Calculations on NiMgH4 (I4/mcm) with r2SCAN yield a net moment of 0.00 μB/atom. With r2SCAN0, we obtain for MgCrO4 (I-4) a net moment of 0.00 μB/atom. With r2SCAN, we obtain for LaFe2SiP (I4mm) a net moment of 0.00 μB/atom. Calculations on AlCrZr (Imma) with r2SCAN yield a net moment of 0.33 μB/atom. Calculations on PaPb2Cl8 (C2/m) with r2SCAN+rVV10 yield a net moment of 0.09 μB/atom. With AM05, we obtain for hexagonal FeGe (P6/mmm) (+2.4% uniaxial strain along [11-20]) a net moment of 0.62 μB/atom. When unstrained FeGe (cubic B20, P213) is measured, the saturation moment per atom is 0.5 μB. Calculations on NpO2Br (P2_1/m) with r2SCAN+rVV10 yield a net moment of 0.00 μB/atom. With r2SCAN, we obtain for Ir5Ni24 (I-43m) a net moment of 0.81 μB/atom. With r2SCAN, we obtain for Zn12Ba (I4/mmm) a net moment of 0.00 μB/atom. With r2SCAN, we obtain for VLaSrO4 (Cc) a net moment of 0.00 μB/atom. With r2SCAN+rVV10, we obtain for Ag2InAlTe4 (I-4) a net moment of 0.00 μB/atom. Calculations on VMo2O6 (P42/mnm) with HSE06 yield a net moment of 0.00 μB/atom. Calculations on ZrTi3N4 (Cmmm) with PBEsol yield a net moment of 0.00 μB/atom. Calculations on FeMn2S4 (Imma) with r2SCAN yield a net moment of 0.57 μB/atom. With r2SCAN, we obtain for Ti2MnFeIr2Ga2 (P-4m2) a net moment of 0.40 μB/atom. With r2SCAN, we obtain for Be12BC5 (P-3m1) a net moment of 0.00 μB/atom. With r2SCAN, we obtain for LaP3N6 (Pa-3) a net moment of 0.00 μB/atom. With r2SCAN, we obtain for MgCa2Sr6 (P4_2/mnm) a net moment of 0.04 μB/atom. With r2SCAN+rVV10, we obtain for OsCdBr6 (C2/m) a net moment of 0.00 μB/atom. Calculations on Y3VPd12 (P4/mmm) with r2SCAN yield a net moment of 0.00 μB/atom. Calculations on tetragonal TaNaO3 (P4/mbm) with HSE06 yield a net moment of 0.00 μB/atom. Calculations on CuNi2Fe (I4/mmm) with r2SCAN yield a net moment of 1.06 μB/atom. With r2SCAN, we obtain for Cu5Pt4Co3 (P3m1) (-1.5% uniaxial strain along [11-20]) a net moment of 0.51 μB/atom. Calculations on C24H26Cr (P-1) with r2SCAN+rVV10 yield a net moment of 0.00 μB/atom.